At the PBEsol level, hexagonal MoNbAlC in P-6m2, #187 shows an average volume per atom of 14 Å3/atom. At the r2SCAN level, K2NiF4-type SRO214 (remark: the magnetic order is undecided) shows a largest atomic magnetic moment of 1.09 μ_B, a magnetisation μ0M of 0.24 T, an absolute value of the spin polarization at EF of 99 % and an energy advantage of parallel spin alignment over the best alternative arrangement of 2 meV per magnetic atom. According to r2SCAN, cubic SrYS2 in Fd-3m, #227 has a minimum plasma energy over polarizations of 4.17 eV, a solar-weighted absorptance of a planar surface of 46 %, a Q_LSP (−ε′/ε″) at 633 nm of 1.15, an optical reflectivity at a wavelength of 633 nm of 49 %, a light transmittance τv of a layer of thickness 10 nm under daylight illumination of 91 % and a ΔR between polarizations at 633 nm of 0 points. According to MACE-MPA-0 (machine-learned potential), a neutral Nb-on-Hf antisite in HfNbCN in R3m (28-atom cell, from the pure elements) has a defect formation energy of 1.3 eV. At the PET-OMAD-S+D3(BJ) (machine-learned potential) level, monoclinic MgZn5Al4N8 in C2, #5 shows a ΔHf of -0.6 eV/atom. At the r2SCAN level, a trigonal Si3C(11-20) slab in P3m1, #156 (d_slab = 5.1 Å) shows an average distance from each atom to its closest neighbor of 1.961 Å, a film thickness t from the outermost nuclear positions of 4.311 Å and a minimum nearest-neighbour distance of 1.785 Å. At the r²SCAN+rVV10 level, monoclinic KYGeS4 in P21, #4 shows an average volume per atom of 25 Å3/atom. At the r²SCAN+rVV10 level, monoclinic Ba2AlH7 in C2/c, #15 shows a calculated density of 3.71 g/cm³, a decomposition energy ΔEd (compound minus competing phases) of -30 meV atom⁻¹ and an E_coh per atom of 3.01 eV/atom. According to HSE06+D3, K2CaGe2Te2O12 in R-3 has a calculated Eg^dir of 5.44 eV, a calculated density of 4.81 g/cm³ and a decomposition energy ΔEd (compound minus competing phases) of 3 meV atom⁻¹. At the r2SCAN level, B2 HfRu shows a resistivity ρ at 300 K of 6 uOhm cm. According to PBEsol, CoO2H in R-3m has an average volume per atom of 8 Å3/atom. In the lab, CoO2H (P63/mmc) shows a volume of 7.77 Å³/atom (diffraction). According to PBEsol, trigonal HfSiC2 in P3m1, #156 (uniaxial strain ∥ [1-100]: +1%) has a lowest optical-branch frequency at the BZ center (negative for an imaginary mode) of 161.5 cm⁻¹, an average lattice thermal conductivity at 300 K of 41.45 W/m·K, a lattice thermal conductivity κ⊥ (normal to c) at 300 K of 47.87 W/m·K and a mean κ_lat of the monoisotopic crystal at T = 300 K of 42.46 W/m·K.